Calculated properties

Within HSE06, Cd₂AsI [Pna2₁] is found to have a calculated bandgap of 1.52 eV.

As measured, GaTe (C2/m) has a band gap of 1.66 eV (layered, 300 K). m-GaTe was studied in HSE06+D3, where its calculated bandgap equals 1.53 eV.

Cd₄Mg₃S₂Se₅ [R3m] (+1.2% (112̄0) biaxial strain) was studied in HSE06, where its calculated bandgap equals 0.81 eV.

Si2GeC3 [Cm] (-0.8% biaxial strain in the (100) plane) was studied in HSE06, where its calculated bandgap equals 2.50 eV.

C₁₃H₁₆N₂O₂S [P1̄] was studied in HSE06, where its calculated bandgap equals 3.24 eV.

Within HSE06, Po3TeO8 [Ia-3] is found to have a calculated bandgap of 1.87 eV.

Experimentally, Cu5Sn (phase not stated) has a band gap of 0 eV (metallic, no gap). Within r²SCAN, Cu₅Sn [F4̄3m] is found to have a calculated bandgap of 0.00 eV.

CaNi2Al10 [Cmcm] was studied in r²SCAN, where its calculated bandgap equals 0.00 eV.

Within HSE06, WTaAl₆ [C2/m] is found to have a calculated bandgap of 0.00 eV.

Within rev-vdW-DF2, a two-dimensional crystal of Sn₃Se₂S₄ [P1̄] (2-layer slab) is found to have a calculated bandgap of 1.08 eV.

Li₃Tl₃PtO₈ [R3̄m] was studied in r²SCAN, where its calculated bandgap equals 1.22 eV.

Within HSE06, BaNb₃S₆ [P6₃/mcm] is found to have a calculated bandgap of 0.00 eV.

CaPdH₄ [Immm] was studied in HSE06, where its calculated bandgap equals 1.51 eV.

Within DD-RSH-CAM, Mg₂La₃LuO₈ [Amm2] is found to have a calculated bandgap of 5.14 eV.

Experiment gives ZnSb2O6 (P42/mnm) a band gap of 3.38 eV (tri-rutile, single crystal, optical absorption). trirutile ZnSb₂O₆ was studied in PBEsol, where its calculated bandgap equals 0.80 eV.

tvalchrelidzeite (Hg₃SbAsS₃) was studied in HSE06, where its calculated bandgap equals 1.97 eV.